eta-Ti₃N₂ by GFN1-xTB (tight binding) -> lowest optical phonon at the zone centre (negative if imaginary) 144.6 cm⁻¹
LiBeP in P4/nmm, C on P's site, in the growth that favours it most by r²SCAN with HSE06 band edges -> formation energy with Fermi level at valence band top (charge 0) 2.46 eV, formation energy with Fermi level at valence band top (charge -1) 2.49 eV
ZnCu₂La₃ in Cmmm by r²SCAN -> unscreened plasma energy of free electrons 4.39 eV, least unscreened plasma energy over polarisations 4.20 eV, lowest plasmon 11.56 eV, plasmonic quality −ε1/ε2 at 633 nm 0.13, sunlight absorbed by an opaque piece 39 %, daylight through a 10 nm film 26 %
GdY2Mg3ZnTl2 in Amm2 by r²SCAN -> energy of formation -0.41 eV per atom
Zn₃CdSe₄ in Amm2, indium substituting for cadmium (In_Cd) by HSE -> transition level above valence band (+1/0) 2.01 eV, transition level below conduction band (+1/0) 0.02 eV
TmTlSe₂ in R3̄m, at 600 kelvin by r²SCAN+rVV10 -> lattice thermal conductivity (a) 0.82 W/(m K), lattice thermal conductivity (b) 0.82 W/(m K), lattice thermal conductivity (c) 0.61 W/(m K)
MnFeCo2 in P4/mmm by r²SCAN -> shear modulus 125 GPa, Young's modulus 311 GPa, Poisson ratio 0.25, density 8.27 g/cm³, hydrostatic bulk modulus 205 GPa, universal anisotropy index 0.29
Sr2CoAuIn4 in Amm2 by HSE -> density of states within about 0.2 eV of the Fermi level 0.429 states/eV per atom
La₄BCl₄ in C2/m by r²SCAN+rVV10 -> mean Bader charge (La) 1.40 e, mean Bader charge (B) -2.18 e, mean Bader charge (Cl) -0.86 e
Au₃Dy₃Sb₄ in I4̄3d, at 300 kelvin by r²SCAN -> cubic forces at classical thermal displacements percent of harmonic 20, four phonon percent of heat carrying phonons scattering 5, tunnelling percent of conductivity 9
Al₂NiBr₈ in C2/c by r²SCAN+U+rVV10 -> distance to the next valence band of its spin 0.01 eV
ζ′-SnAu₅ by r²SCAN -> density 16.6 g/cm³ [experimental value: density = 17.08 g/cm³ (ζ', hcp)]
PbPt₅P in P4/mmm by MACE-MPA-0 (machine-learned potential) -> lowest optical phonon at the zone centre (negative if imaginary) 48.20 cm⁻¹
m-HfO₂, fluorine-lanthanum pair (Fᵢ–La_Hf) by HSE (remark: the host may rearrange around La_Hf–F_i(+1); a lower state of La_Hf–F_i(+1) may be missing; the host may rearrange around La_Hf–F_i(0)) -> transition level above valence band (+1/0) 0.44 eV, transition level below conduction band (+1/0) 5.25 eV
Al0.867Rh0.133P in F-43m, random alloy by r²SCAN -> mixing energy 91.1 meV/atom, interaction parameter 1.578 eV per shared site, density 2.80 g/cm³, volume above Vegard's law 0.2 %
Co₁₉Nd₅B₆ in P6/mmm by r²SCAN -> volume 12.5 Å³ per atom [experimental value: volume = 12.66 Å³/atom (diffraction)]
Be₁₂Fe in I4/mmm by r²SCAN -> nearest neighbours (Be–Be) 2.05 Å, nearest neighbours (Fe–Be) 2.48 Å
ZnScY₂O in P4/mmm by r²SCAN -> nearest neighbours (Sc–O) 2.19 Å, nearest neighbours (Y–O) 2.35 Å, nearest neighbours (Y–Zn) 3.22 Å
P4/mmm MnPd(001) grown on R3̄m CuAlO₂(011̄2) by r²SCAN+rVV10 (remark: this method failed a lab check: work of separation) -> work of separation 1.46 J/m²
C₂₈H₂₀Cl₆FeN₄ in P1̄ by r²SCAN+rVV10 -> bulk over shear modulus 2.04, longitudinal sound speed 3.49 km/s, transverse sound speed 1.90 km/s, mean sound speed 2.12 km/s, Debye temperature 282 K, minimum lattice thermal conductivity 0.81 W/(m K)
GaPdAg₂F₆ in P1̄ by HSE -> sizes of the largest moments within atomic spheres (Pd) 0.81 μB
PbBi₂O₅ in Cmc2₁ by DFT-LDA (remark: doubtful: it includes the strain energy of another functional's geometry) -> energy of formation -1.30 eV per atom
Cd₂Lu in P6/mmm by r²SCAN -> wavelength (dip in reflectance) 500 nm, reflectance (dip in reflectance) 43 %
Sn₂NiAuBa in P4/nmm by DFT-LDA (remark: doubtful: it includes the strain energy of another functional's geometry) -> energy of formation -0.54 eV per atom
CaBaSi in P4/nmm, at 300 kelvin by r²SCAN -> frequency below which heat is carried in 100 nm grains (50%) 73 cm-1, frequency below which heat is carried in 100 nm grains (90%) 179 cm-1
RuSc₂C₂ in P4/mbm by HSE -> calculated band gap 0.00 eV
Sc₂MnRb₂Se₆ in C2/m by r²SCAN+rVV10 -> volume 27.7 Å³ per atom
CoPdNi4 in Cmmm by GGA-PBEsol -> bulk modulus 224 GPa
AgY₃O₆ in P1̄ by r²SCAN -> static permittivity 15.5
GaInMgSe₄ in I4̄ by r²SCAN+rVV10 -> mean on site force constant (Mg) 95 N/m, mean on site force constant (In) 145 N/m, mean on site force constant (Ga) 158 N/m, mean on site force constant (Se) 122 N/m
MoFeIr2 in P4/mmm by PBEsol+DMFT -> largest lasting moment of a d shell in the paramagnet 0.411 μB, largest instantaneous moment of a d shell 1.871 μB, mass enhancement of the quasiparticles 1.317
Rb2AuInBr6 in P1 by r²SCAN+rVV10 -> nearest neighbours (Au–Br) 2.40 Å, nearest neighbours (In–Br) 2.59 Å, nearest neighbours (Rb–Br) 3.38 Å